DFT results

lanthanum hexaboride (LaB6) (Pm-3m, #221) by r2SCAN -> phonon-limited resistivity at room temperature along the most conductive direction (r2SCAN) 7.10 μΩ-cm, resistivity ratio of the least conductive to the most conductive direction at the r2SCAN level 1, phonon contribution to the resistivity at 77 K (Ziman formula, r2SCAN meta-GGA) 0.99 μΩ-cm, r2SCAN phonon-limited TCR at room temperature 0.45 % per K, Drude relaxation time at room temperature (r2SCAN) 22.5 fs, ħω_p (r²SCAN) 5.54 eV; vs expt.: plasma energy = 4.3 eV (single crystal, unscreened, interband contribution separated, reflectivity)
TaMn4As4F (I-4, #82) by r2SCAN+rVV10 -> cell volume per atom 22 Å3/atom
LiAsO3 (R3c) by HSE06 -> cell volume per atom 8 Å3/atom; vs expt.: LiAsO3 (R-3): volume = 9.48 Å³/atom (diffraction)
Cu2O (Pn-3m), -1.5% biaxial strain in the (001) plane by SCAN -> hole effective mass mh* harmonically averaged over directions 0.438 m0, E_strained − E_unstrained 0.423 meV/atom, average in-plane stress (tensile positive) -0.175 GPa; vs expt.: unstrained Cu2O (Pn-3m): hole mass = 0.7 m_e
AlVO3 (R3c) by r2SCAN+U -> largest atom-resolved magnetic moment 1.56 μ_B, spontaneous magnetization 0.50 T, magnetic energy difference ΔE = E_other − EFM (lowest-energy other order) 8.4 meV per magnetic atom
NbRu2Be (Fm-3m) by PBEsol -> ωln 20.5 meV, defect-free London length λL 45 nm, clean-limit coherence length 1583 nm, electron–phonon coupling constant times mean square phonon energy 224 meV²
Ca3PCl3 (Pm-3m, #221), +3% biaxial strain in the (001) plane by PBEsol -> calculated band gap 1.7 eV
Mg2Pb (Fm-3m) by r2SCAN -> crystal density 5.34 g cm⁻³, ΔE vs. competing phases -50 meV/atom, cohesive energy of the solid 2.25 eV per atom; vs expt.: density = 5.1 g/cm³ (antifluorite)
NaSrAs (Pnma, #62) by r2SCAN+rVV10 -> cell volume per atom 27 Å3/atom; vs expt.: NaSrAs (P-62m): volume = 27.04 Å³/atom (diffraction)
CsBaNiGa (Cmcm, #63) by r2SCAN -> ΔHf -0.2 eV per atom
Li3Mg4Ge4 (P-43m, #215) by r2SCAN, for the best-conducting or the mean polarisation -> energy of the lowest-lying plasmon mode for the most conducting or the mean polarization 2.52 eV
Ni3In2Se2 shandite by the RPA on formation and cohesion (on PBEsol's orbitals) (remark: from fcc In) -> formation energy from exact exchange plus RPA correlation (EXX+RPA) -0.35 eV per atom
BaReO4Cl (Pmn21) by r2SCAN+rVV10 -> calculated band gap 3.9 eV
rhombohedral Bi2Se3 (R-3m), sheet, 2 layers by PBE+D3(BJ) -> cleavage energy Ecl 0.4 J m⁻²
KTlCl2 (I4/mmm, #139) by r2SCAN+rVV10 -> net magnetization 0.0 Bohr magnetons per atom
Mg7Bi5 (R-3m, #166) by r2SCAN+rVV10 -> shear modulus μ 11.1 GPa, modulus of elasticity 30.5 GPa